Simulation summary

crystal  symmetry  case  method  remark  result  expt.
Ca2CdP2  Cmc21  -  r2SCAN  -  mean electron effective mass 0.46 electron masses  -
tetragonal SrMgCuSi2 (strontium magnesium copper silicide)  No. 119  -  r2SCAN  -  states at the Fermi level per eV per atom of its element (Sr 4d) 0.19; states at the Fermi level per eV per atom of its element (Cu 3d) 0.096; states at the Fermi level per eV per atom of its element (Si 3p) 0.34  -
orthorhombic AgCrTiS4 (silver chromium titanium sulfide)  No. 24  neutral sulfur vacancy defect, Wyckoff 8d, x = 0.0, y = 0.48, z = 0.51, sulfur-rich growth  r2SCAN  -  unrelaxed formation energy 3.46 eV; change of net moment 0.0 μB  -
β-trisilicon tetranitride  -  Ca_i migration, 2+ charge state  RPA+ on HSE06's orbitals  this method missed its lab check  migration barrier (along [0 0 1]) 0.15 eV  -
orthorhombic NaCuZrSe2S  No. 63  -  r2SCAN  -  formation energy -1.30 eV per atom  -
tetragonal Sr-Rh-Pd-Ga compound SrRhPdGa2  No. 129  -  r2SCAN  -  bulk modulus 98 GPa  -
ZrZnAl  Imma  -  r2SCAN  -  mean Bader basin volume (Zr) 17.0 Å³; mean Bader basin volume (Zn) 18.6 Å³; mean Bader basin volume (Al) 15.4 Å³  -
rhombohedral Ba3V2O8 (barium orthovanadate)  No. 166  fluorine substitutional on oxygen, 6c (0, 0, 0.33)  r2SCAN with HSE06 band edges  further charges may be stable  transition level above valence band (+1/0) 3.93 eV; transition level below conduction band (+1/0) 1.45 eV  -
orthorhombic GeTi3C3Sn  No. 38  -  PET-MAD-S 1.6 (machine-learned potential)  -  lowest optical phonon at the zone centre (negative if imaginary) 26.42 cm⁻¹  -
tetragonal Mg-Ag-Sn compound Mg2Ag9Sn  No. 123  -  r2SCAN  -  volume 17.9 Å³ per atom  -
trigonal Bi2Te3 (dibismuth tritelluride)  No. 164  -  HSE06  -  calculated band gap 1.02 eV  Bi2Te3 (R-3m): band gap = 0.14 eV (300 K, optical absorption)
hexagonal Y-Pt-In compound YPt4In4  No. 194  -  r2SCAN  -  highest mode slope 3.0 cm-1/GPa; highest mode Gruneisen parameter 2.24; least Gruneisen parameter of modes from 50 cm-1 1.3; bulk modulus 132 GPa  -
Ta2B(101) (I4/mcm) on TiO2(100) (P4_2/mnm)  -  -  r2SCAN+rVV10  -  shortest distance across 1.92 Å; interface dipole -1.79 eV  -
Pm-3m LuPd(110) on F-43m AlP(110)  -  -  r2SCAN+rVV10  -  shortest distance across 2.56 Å; interface dipole -1.05 eV  -
monoclinic VAsO2Br  No. 11  -  r2SCAN+U  -  nearest neighbours (As–O) 1.83 Å; nearest neighbours (V–O) 2.17 Å; nearest neighbours (V–Br) 2.71 Å  -
monoclinic CsBaNbS4 (cesium barium niobium sulfide)  No. 11  (010) surface plane  r2SCAN  -  surface energy 0.20 J/m²  -
tetragonal LaB4 (lanthanum tetraboride)  No. 127  -  HSE06  -  volume 11.1 Å³ per atom  volume = 11.21 Å³/atom (diffraction)
hexagonal CaCuP (calcium copper phosphide)  No. 194  -  HSE06  doubtful  calculated band gap 0.68 eV  CaCuP (hexagonal, planar Cu-P sheets, P63/mmc): band gap = 0.9 eV (film, optical transmission and reflection)
monoclinic Nb-Au-Ga compound NbAuGa  No. 11  -  r2SCAN  -  mean interband ε2 from 800 to 2500 nm 24  -
tetragonal PbY5Te4 (lead yttrium telluride)  No. 87  -  r2SCAN+rVV10  -  mean Bader charge (Pb) -2.04 e; mean Bader charge (Y) 1.66 e; mean Bader charge (Te) -1.57 e  -
tetragonal La-Y-In-Ga compound LaYInGa  No. 99  -  r2SCAN  metallic, and in good metals electrons carry most of the heat  electronic thermal conductivity by Wiedemann Franz at 300 K 14 W/(m K); bulk over shear modulus 2.12; longitudinal sound speed 3.87 km/s; transverse sound speed 2.08 km/s; mean sound speed 2.33 km/s; Debye temperature 232 K; minimum lattice thermal conductivity 0.50 W/(m K)  -
orthorhombic MgHg2Se3 (magnesium mercury selenide)  No. 44  -  r2SCAN+rVV10 and r2SCAN  -  mean electronic permittivity 8.19  -
ZrGe2/ZnS(001)  -  -  r2SCAN with HSE06 band edges  this method failed a lab check: a barrier's change between two contacts on one III–V crystal; this method failed a lab check: a barrier's change between two nitrides or other such compounds on Si or Ge  electron barrier 1.19 eV; hole barrier 2.17 eV  -
tetragonal HoNi2Ge2 (holmium nickel germanide)  No. 139  -  r2SCAN  -  absorption of a small sphere in water (400 to 700 nm) 20 μm²/μm³; absorption of a small sphere in water (700 to 1350 nm) 8.3 μm²/μm³  -
Y8PtS3  P63mc  -  r2SCAN+rVV10  -  electrons per atom (filled shells, Y 4d) 2.0; band centre from the Fermi level (filled shells, Y 4d) -1.98 eV; electrons per atom (filled shells, Pt 5d) 8.9; band centre from the Fermi level (filled shells, Pt 5d) -4.01 eV; electrons per atom (filled shells, S 3p) 4.6; band centre from the Fermi level (filled shells, S 3p) -5.16 eV  -
ZrCu2Sn  P63/mmc  (10-10) surface, 3.7 Å film  MACE-MPA-0 (machine-learned potential)  -  surface energy 1.50 J/m²  -
tetragonal AcTcPO  No. 129  -  r2SCAN  -  magnetisation 0.050 T; spin polarisation at Fermi level -26 %  -
trigonal La9Al3N2 (lanthanum aluminum nitride)  No. 164  -  r2SCAN  -  states at the Fermi level per eV per atom of its element (La 5d) 0.73; states at the Fermi level per eV per atom of its element (La 4f) 0.082; states at the Fermi level per eV per atom of its element (Al 3p) 0.20; states at the Fermi level per eV per atom of its element (N 2p) 0.047  -
tetragonal PbGeP2  No. 122  -  HSE06  -  lowest optical phonon at the zone centre (negative if imaginary) 46.04 cm⁻¹  -
Ca2CoTeO6  P21/c  (11-2) surface, ending in 0.5 O (out of 2 O) over half a plane of CoTe, 1.5 O (out of 2 O) and O  r2SCAN+U  -  moment within spheres of topmost atoms (Co) 2.68 μB  -
monoclinic Bi3O4Cl  No. 15  -  r2SCAN  -  energy above hull 2 meV/atom; cohesive energy 3.79 eV/atom; density 7.90 g/cm³; formation energy with spin-orbit coupling -1.190 eV/atom  -
hexagonal Mn-Ni compound MnNi5  No. 189  -  r2SCAN  -  magnetisation 1.23 T; spin polarisation at Fermi level -67 %  -